{"compound": "Li2HfN2", "space_group": "P-3m1", "method": "DFT (PBEsol)", "remark": "without LO-TO splitting", "maximum zone-center phonon frequency (no LO-TO splitting) [cm⁻¹]": 646}
{"compound": "MgCaO2", "space_group": "Pmmn", "method": "r2SCAN meta-GGA", "remark": "without LO-TO splitting", "maximum zone-center phonon frequency (no LO-TO splitting) [cm⁻¹]": 551}
{"compound": "Ti2Ru3Sb2", "space_group": "R3m", "method": "DFT (PBEsol)", "remark": "without LO-TO splitting", "maximum zone-center phonon frequency (no LO-TO splitting) [cm⁻¹]": 265}
{"compound": "LaPdZnPb2", "space_group": "I-4m2", "method": "DFT (PBEsol)", "remark": "without LO-TO splitting", "maximum zone-center phonon frequency (no LO-TO splitting) [cm⁻¹]": 159}
{"compound": "ZrHf2SSe5", "space_group": "P3m1", "system": "uniaxially strained by -1.5% along [11-20], zero transverse strain", "method": "r2SCAN+rVV10", "remark": "without LO-TO splitting", "maximum zone-center phonon frequency (no LO-TO splitting) [cm⁻¹]": 325}
{"compound": "Ge2Bi2S5", "space_group": "P-3m1", "method": "DFT-LDA", "remark": "without LO-TO splitting", "maximum zone-center phonon frequency (no LO-TO splitting) [cm⁻¹]": 276}
{"compound": "Cd3ZnO4", "space_group": "P-43m", "method": "r2SCAN meta-GGA", "remark": "without LO-TO splitting", "maximum zone-center phonon frequency (no LO-TO splitting) [cm⁻¹]": 507}
{"compound": "SiSn", "space_group": "R-3m", "method": "GFN1-xTB (tight binding)", "remark": "without LO-TO splitting", "maximum zone-center phonon frequency (no LO-TO splitting) [cm⁻¹]": 357}
{"compound": "Cd2OS", "space_group": "P3m1", "system": "at 1 GPa", "method": "DFT-LDA", "remark": "without LO-TO splitting", "maximum zone-center phonon frequency (no LO-TO splitting) [cm⁻¹]": 438}
{"compound": "CsRbHCl", "space_group": "R3m", "method": "LC-ωPBE", "remark": "without LO-TO splitting", "maximum zone-center phonon frequency (no LO-TO splitting) [cm⁻¹]": 558}
{"compound": "LaIr", "space_group": "R-3m", "system": "cell parameters taken from LaCo", "method": "PET-OMat-S (machine-learned potential)", "remark": "without LO-TO splitting", "maximum zone-center phonon frequency (no LO-TO splitting) [cm⁻¹]": 163}
{"compound": "zinc-blende mercury(II) telluride", "system": "-4.5% (001) biaxial strain, out-of-plane dimension fixed", "experiment": "HgTe (zinc blende, F-43m): highest zone-centre phonon = 116 cm⁻¹ (film, 1.5 K, resonant Raman scattering)", "method": "DFT (PBEsol)", "remark": "without LO-TO splitting", "maximum zone-center phonon frequency (no LO-TO splitting) [cm⁻¹]": 139}